[DFT (r2SCAN)] SrPd2As2 (I4/mmm, no. 139), (102) facet: specific surface energy = 0.75 J m⁻²
[r2SCAN+rVV10, from the optical spectrum] SrZnSb2 (I4/mmm, no. 139): ωp,intra = 3.70 eV
[r2SCAN+rVV10] BaSrHf2Te6 (Pmn2_1, no. 31): crystallographic density Dx = 6.90 g/cc, energy relative to competing phases = 28 meV per atom, E_coh = 4.65 eV/atom
[DFT (PBE)] half-Heusler LiAlSi: crystallographic density Dx = 1.97 g/cc, energy relative to competing phases = -86 meV per atom, E_coh = 3.42 eV/atom
[WC] AuCu3-type YPd3: average volume per atom = 16.8 Å3/atom; vs experiment: volume 16.74 Å³/atom (diffraction)
[DFT (r2SCAN)] Cs4Pb2Sn7 (Imm2, no. 44): magnetization M = 0.00 μB per atom
[DFT (LDA)] zinc-blende ZnTe, at 1.5 GPa: calculated bandgap = 1.47 eV; vs experiment: ZnTe (cubic, F-43m) at ambient pressure: band gap 2.25 eV (300 K)
[r2SCAN+rVV10] Tl2ZnTe4 (I-42d): ΔEf = -0.26 eV/atom
[DFT (PBE)] Ta2IrCu (I4/mmm, no. 139): density of electronic states g(E) within roughly 0.2 eV on either side of the Fermi level = 0.742 states/eV per atom, Fermi velocity averaged over the Fermi surface = 4.490 10⁵ m/s
[hybrid DFT (HSE06)] AgScSe2 (C2): calculated lowest direct bandgap = 1.65 eV
[DFT (r2SCAN)] Ba2MgSi2O7 (C2/c, no. 15): calculated lowest direct bandgap = 5.38 eV
[r2SCAN+rVV10] ZnGe2Se3 (P3m1): ΔEf = -0.35 eV/atom